First-principles data

1. delafossite silver indium oxide: r2SCAN lattice constant a 3.284 Å, lattice constant c 18.95 Å [observed: a = 3.277, c = 18.887 Å (3-layer polytype, powder XRD)]
2. Zr5C4N (Immm), (001)-oriented surface, t_film = 16.4 Å: PBEsol work function 3.28 eV
3. BaPtZn (Pnma): r2SCAN width of hyperbolic range 0.00 eV, mean interband ε2 from 800 to 2500 nm 28
4. RbLi6(BO3)2F (Pnma): r2SCAN distance to the next valence band 0.00 eV
5. Ti4CoSe8 (C2/m): PBEsol volume 18.7 Å³ per atom
6. anti-Th3P4-type Pr4As3: r2SCAN+rVV10 electrons per atom (filled shells, Pr 5d) 2.2, electrons per atom (filled shells, As 4s) 1.5, band centre from the Fermi level (filled shells, As 4s) -10.82 eV, electrons per atom (filled shells, As 4p) 3.7, band centre from the Fermi level (filled shells, As 4p) -2.88 eV
7. TiPtSe4 (C2/m), sheet, 3 layers: SOGGA calculated band gap 0.45 eV
8. Lu5Sn3 (P63/mcm): r2SCAN field gradient Vzz (Sn) 10.5 ×10²¹ V/m², field gradient's asymmetry (Sn) 0.02